Calculated properties

- ordered In0.75Al0.25P (P-4m2, No. 115): PET-OMAD-S (machine-learned potential) lowest optical phonon frequency at Γ (imaginary shown as negative) 60.31 cm⁻¹, linear CTE α_avg (300 K) 4.731 ppm/°C, Grüneisen constant γ at 300 K 0.646, Cp at 300 K 44.50 J/(mol K), standard entropy at 298.15 K 59.24 J/(mol K)
- w-BN (P63mc), at 4 GPa: PET-OMAD-S (machine-learned potential) lowest optical phonon frequency at Γ (imaginary shown as negative) 446.7 cm⁻¹, linear CTE α_avg (300 K) 1.628 ppm/°C, α⊥c(300 K) 1.365 ppm/°C, linear thermal expansion coefficient parallel to the c axis at 300 K 2.153 ppm/°C, Grüneisen constant γ at 300 K 0.786, Cp at 300 K 16.788 J/(mol K); vs experiment: BN (w-BN, wurtzite, P63mc) at ambient pressure: heat capacity = 16.45 J/(mol K) (298.15 K, adiabatic calorimetry); BN (wurtzite, P63mc) at ambient pressure: linear thermal expansion coefficient = 2.7 10⁻⁶/K (296 K), linear thermal expansion coefficient = 2.3 10⁻⁶/K (in the basal plane, 300 K), linear thermal expansion coefficient = 2.6 10⁻⁶/K (along c, 300 K)
- FeSi-type TcSi: GGA-PBEsol lowest optical phonon frequency at Γ (imaginary shown as negative) 163.9 cm⁻¹, linear CTE α_avg (300 K) 6.334 ppm/°C, Grüneisen constant γ at 300 K 1.692, Cp at 300 K 44.70 J/(mol K), standard entropy at 298.15 K 46.94 J/(mol K)
- ScAu2Mg (Fm-3m, No. 225): PET-OMAD-S (machine-learned potential) lowest optical phonon frequency at Γ (imaginary shown as negative) 63.82 cm⁻¹, linear CTE α_avg (300 K) 15.63 ppm/°C, Grüneisen constant γ at 300 K 2.158, Cp at 300 K 97.84 J/(mol K), standard entropy at 298.15 K 163.52 J/(mol K)
- full-Heusler LuPd2Pb: GGA-PBEsol lowest optical phonon frequency at Γ (imaginary shown as negative) 75.79 cm⁻¹, linear CTE α_avg (300 K) 17.39 ppm/°C, Grüneisen constant γ at 300 K 2.770, Cp at 300 K 103.64 J/(mol K), standard entropy at 298.15 K 197.72 J/(mol K)
- fluorite-type NbH2 (Fm-3m): LDA lowest optical phonon frequency at Γ (imaginary shown as negative) 1136 cm⁻¹, linear CTE α_avg (300 K) 4.097 ppm/°C, Grüneisen constant γ at 300 K 1.184, Cp at 300 K 28.518 J/(mol K), standard entropy at 298.15 K 33.48 J/(mol K)
- Cd2ZnSe3 (I-4m2, No. 119): GGA-PBEsol lowest optical phonon frequency at Γ (imaginary shown as negative) 41.37 cm⁻¹, linear CTE α_avg (300 K) 5.270 ppm/°C, Grüneisen constant γ at 300 K 0.581, Cp at 300 K 144.06 J/(mol K), standard entropy at 298.15 K 245.46 J/(mol K)
- ordered Cd0.5Hg0.5Te (P3m1, No. 156): PET-OMAD-S (machine-learned potential) lowest optical phonon frequency at Γ (imaginary shown as negative) 19.45 cm⁻¹, linear CTE α_avg (300 K) 8.145 ppm/°C, α⊥c(300 K) 3.267 ppm/°C, linear thermal expansion coefficient parallel to the c axis at 300 K 17.90 ppm/°C, Grüneisen constant γ at 300 K 0.821, Cp at 300 K 49.16 J/(mol K)
- zircon-type ZrSiO4, external pressure of 5 GPa: GGA-PBEsol lowest optical phonon frequency at Γ (imaginary shown as negative) 106.7 cm⁻¹, linear CTE α_avg (300 K) 2.028 ppm/°C, Grüneisen constant γ at 300 K 0.573, Cp at 300 K 99.72 J/(mol K), standard entropy at 298.15 K 84.96 J/(mol K); vs experiment: ZrSiO4 (zircon, I41/amd) at ambient pressure: linear thermal expansion coefficient = 4.2 10⁻⁶/K (293 to 1273 K), Grüneisen parameter = 0.99 (from thermal expansion, bulk modulus and specific heat, from elastic constants), heat capacity = 98.4 J/(mol K) (298 K), standard entropy = 84 J/(mol K) (298 K)
- CdZn3Se4 (Cm): GGA-PBEsol lowest optical phonon frequency at Γ (imaginary shown as negative) 39.02 cm⁻¹, linear CTE α_avg (300 K) 5.994 ppm/°C, Grüneisen constant γ at 300 K 0.655, Cp at 300 K 190.96 J/(mol K), standard entropy at 298.15 K 307.36 J/(mol K)
- CdCl2 (Pnnm, No. 58): GGA-PBEsol lowest optical phonon frequency at Γ (imaginary shown as negative) 52.32 cm⁻¹, linear CTE α_avg (300 K) 21.69 ppm/°C, Grüneisen constant γ at 300 K 1.304, Cp at 300 K 73.44 J/(mol K), standard entropy at 298.15 K 120.96 J/(mol K); vs experiment: CdCl2 (R-3m): heat capacity = 17.9 cal/(mol K) (298 K), standard entropy = 115.3 J/(mol K) (298.15 K, evaluated compilation)
- CdZrO3 (R-3, No. 148): GGA-PBEsol lowest optical phonon frequency at Γ (imaginary shown as negative) 110.0 cm⁻¹, mean clamped-ion dielectric constant 4.892, linear CTE α_avg (300 K) 7.611 ppm/°C, Grüneisen constant γ at 300 K 1.277, Cp at 300 K 101.95 J/(mol K), standard entropy at 298.15 K 111.70 J/(mol K)
- CaMg2Sb2 (P-3m1, No. 164): GGA-PBEsol lowest optical phonon frequency at Γ (imaginary shown as negative) 77.64 cm⁻¹, linear CTE α_avg (300 K) 14.33 ppm/°C, α⊥c(300 K) 12.34 ppm/°C, linear thermal expansion coefficient parallel to the c axis at 300 K 18.31 ppm/°C, Grüneisen constant γ at 300 K 1.293, Cp at 300 K 120.20 J/(mol K)
- MgZn2SSe2 (I-4m2): GGA-PBEsol lowest optical phonon frequency at Γ (imaginary shown as negative) 60.62 cm⁻¹, mean clamped-ion dielectric constant 6.012, linear CTE α_avg (300 K) 5.983 ppm/°C, Grüneisen constant γ at 300 K 0.655, Cp at 300 K 138.96 J/(mol K), standard entropy at 298.15 K 198.96 J/(mol K)
- NbP (I41md), at 6 GPa: GGA-PBEsol lowest optical phonon frequency at Γ (imaginary shown as negative) 193.8 cm⁻¹, linear CTE α_avg (300 K) 4.522 ppm/°C, Grüneisen constant γ at 300 K 1.331, Cp at 300 K 42.14 J/(mol K), standard entropy at 298.15 K 40.12 J/(mol K)
- wurtzite BeO (P63mc), at 3 GPa: GGA-PBEsol lowest optical phonon frequency at Γ (imaginary shown as negative) 324.0 cm⁻¹, linear CTE α_avg (300 K) 3.993 ppm/°C, α⊥c(300 K) 4.177 ppm/°C, linear thermal expansion coefficient parallel to the c axis at 300 K 3.624 ppm/°C, Grüneisen constant γ at 300 K 0.883, Cp at 300 K 25.44 J/(mol K); vs experiment: BeO (P63mc) at ambient pressure: linear thermal expansion coefficient = 8 10⁻⁶/K (ceramic, sintered substrate), linear thermal expansion coefficient = 8.9 10⁻⁶/K (along c, 301 to 1405 K), Grüneisen parameter = 1.27, heat capacity = 25.76 J/(mol K) (300 K); BeO (hexagonal, P63mc) at ambient pressure: linear thermal expansion coefficient = 8.5 10⁻⁶/K (single crystal, in the basal plane, 293 to 1073 K)